Computed values

With a Pourbaix diagram (r2SCAN, with tabulated energies of ions and oxides), we obtain for Hf8Ti15OsO48 (P1) (pH: 7) a driving force to decompose in water at pH 7 and 1.23 V of 0.05 eV per atom, a share of its atoms other than O and H that dissolve or leave as gas at pH 7 and 1.23 V of 4 % and a volume of the solids with oxygen that it turns into at pH 7 and 1.23 V, over its own of 0.9.